DFT results

ZrPt7 in I4/mmm by r2SCAN => electronic DOS at the Fermi energy 0.94 per eV per atom
spinel zinc manganite by r²SCAN+U => electron effective mass in the ab plane 0.95 mₑ, me* along c 3.2 mₑ
SrMnP in P4/nmm, tetragonal, neutral oxygen at an interstitial site (Oᵢ), 24-atom host supercell, chemical potentials taken from the elemental phases by PBEsol => E_f -4.4 eV
C₇H₁₁NO₄S in P1̄, triclinic by r²SCAN+rVV10 => elastic tensor component C44 5.3 GPa, elastic tensor component C55 9.5 GPa, elastic tensor component C66 7.8 GPa, elastic tensor component C14 -0.1 GPa, elastic tensor component C15 -1.9 GPa, elastic tensor component C16 0.0 GPa
Ni₄GeSi₇ in P4̄3m, cubic by r²SCAN, from the Fermi surface => ⟨ωp⟩ 4.75 eV
I4/mcm CsN3(101) on P63mc ZnO(10-10) by r²SCAN+rVV10 with HSE06 band edges => Ev(CsN₃) - Ev(ZnO) -0.90 eV, Ec(CsN₃) - Ec(ZnO) 1.99 eV
C₆H₁₆Cu₂N₂O₁₂ in P1̄, triclinic by r²SCAN+rVV10 => Vzz(N) 4.69 ×10²¹ V/m², (Vxx − Vyy)/Vzz at the N site 0.19, abs(CQ) for N 2.32 MHz, highest pure quadrupole resonance frequency of nitrogen 1.85 MHz, Vzz(Cu) -13.1 ×10²¹ V/m², (Vxx − Vyy)/Vzz at the Cu site 0.18
film of AlAs (110) (F4̄3m) on BaMg₂As₂ (0001) (P3̄m1) by r²SCAN+rVV10 => work of separation W_sep 0.82 J m-2, minimum atom–atom distance between film and substrate 2.50 angstrom, dipole-induced potential shift at the interface 1.44 eV
Bi₄Ta₂O₁₁ in P1̄, triclinic, titanium incorporated on the tantalum sublattice (Ti_{Ta}), 2i site at (0.42, 0.7, 0.69) by r²SCAN with HSE06 band edges => trap level Et − Ev (1-/2-) 3.57 eV, trap depth Ec − Et (1-/2-) 0.48 eV
karelianite (vanadium trioxide), (112̄0)-plane biaxial strain: +1%, cell clamped out of plane by PBEsol+DMFT => largest screened d-shell local moment in the paramagnetic phase 1.691 μ_B, largest unscreened (instantaneous) d-shell local moment 2.081 μ_B, quasiparticle mass enhancement 1/Z 5.247
BaCoAgP in P4/nmm, tetragonal by r2SCAN => Ba-5d N(EF) per eV per Ba atom 0.63, Co-3d N(EF) per eV per Co atom 0.68, Ag-4d N(EF) per eV per Ag atom 0.028, P-3p N(EF) per eV per P atom 0.31
ZnMnTe2 in R3m by HSE06 => computed VBM–CBM gap 2.3 eV; vs measured: ZnMnTe2 (alloy, F-43m): optical gap = 2.0 eV (UV-vis-NIR absorption edge)
TiTe₅ in Cm, monoclinic by HSE06 => computed VBM–CBM gap 0.4 eV
SnSiF₆ in C2/c, monoclinic by r2SCAN => computed smallest direct gap including spin–orbit coupling (SOC) 5.45 eV
SrEuZrTiO6 in F-43m by r2SCAN => μ0M 0.63 T, degree of spin polarisation at the Fermi energy 89 %
BaSr₃Sn₂ in Pmc2₁, orthorhombic by r2SCAN (remark: signs depend on the cell's orientation) => e15 0.15 C/m², e24 -0.07 C/m², e31 0.03 C/m², e32 -0.11 C/m², e33 0.14 C/m²
Y₃Co₁₁B₄ in P6/mmm, hexagonal by r2SCAN => atomic volume 12 Å^3/atom
film of WC (101̄1) (P6̄m2) on Sn₂S₃ (001) (Pnma) by r²SCAN+rVV10 (remark: this method failed a lab check: work of separation) => work of separation W_sep 2.33 J m-2
BaCaSi₂ in Amm2, orthorhombic by r2SCAN => Drude plasma frequency 2.43 eV, Fermi-surface rms average of vF 4.66 ×10⁵ m/s, product of electrical resistivity ρ and carrier mean free path λ 40.3 ×10⁻¹⁶ Ω m², ħω_p,min 1.50 eV, maximum Drude plasma frequency 3.19 eV, ρλ product along the best axis 27.4 ×10⁻¹⁶ Ω m²
NdSb in P4/mmm by r²SCAN+rVV10 => ΔEf -1.1 eV/atom; vs measured: NdSb (NaCl type, Fm-3m): formation enthalpy = -58.8 kcal/mol
Cu3TaSeS2Te in Cm by PBEsol => total (electronic + ionic) dielectric constant 8
MgAgCl₃ in P2₁/m, monoclinic by HISS => computed VBM–CBM gap 5.0 eV
Mg₂Hg₂S₃Se in Cmm2, orthorhombic by MACE-MPA-0 (machine-learned potential) => ΔEf -0.8 eV/atom
YAu₂ZnAl in I4̄m2, tetragonal by r2SCAN => Y-4d N(EF) per eV per Y atom 0.82, Au-5d N(EF) per eV per Au atom 0.087, Zn-3d N(EF) per eV per Zn atom 0.009, Al-3p N(EF) per eV per Al atom 0.61
C₁₀H₈CdCl₄N₂ in P2₁/c, monoclinic by r²SCAN+rVV10 => ΔEf -0.2 eV/atom
Ag₂HgGeTe₂S₂ in Fmm2, orthorhombic by r²SCAN with spin–orbit coupling (remark: The undoped crystal's own electrons and holes change the coefficient by 10 μV/K or more up to 10¹⁹ per cm³ at 300 K, up to 10²⁰ at 600 K and up to 10²⁰ at 900 K, and the second set's often at heavier doping and lower temperature too. Those values, of which some even have their sign reversed, hang on the overlap, and on giving electrons and holes the same relaxation time. r2SCAN can close a real gap. HSE06 gives these bands a gap of 0.43 eV) => intrinsic thermopower at 300 K -31 μV/K, intrinsic thermopower at 600 K -40 μV/K, intrinsic thermopower at 900 K -48 μV/K
Ge₂Sb₄STe₇ in Pm, monoclinic, two-dimensional structure, number of layers: 2 by rVV10 => cleavage energy 0.5 J m-2
SrCaZrPbO₆ in R3, rhombohedral, +1.6% uniaxial deformation along [11̄00] by r2SCAN => total (electronic + ionic) dielectric constant 23
Cd₂SSe in R3m, rhombohedral, neutral vacant cadmium site (Va_{Cd}) (site 4 of 8), 48-atom host supercell, chemical potentials taken from the elemental phases by r²SCAN+rVV10 (remark: doubtful: it includes the strain energy of another functional's geometry) => E_f 4.0 eV
Mg₂IrGe₂ in C2/m, monoclinic by r2SCAN => atomic volume 18 Å^3/atom
UB₁₂H₁₂ in P31c, trigonal by r2SCAN => number of electrons in occupied 6d states per U atom 1.2, occupied U 6d band centre relative to the VBM -7.90 eV, number of electrons in occupied 5f states per U atom 3.8, occupied U 5f band centre relative to the VBM -0.17 eV, number of electrons in occupied 2p states per B atom 2.3, occupied B 2p band centre relative to the VBM -7.44 eV
Ti₆InSb in Amm2, orthorhombic by r2SCAN => magnetic moment per atom 0.0 Bohr magnetons per atom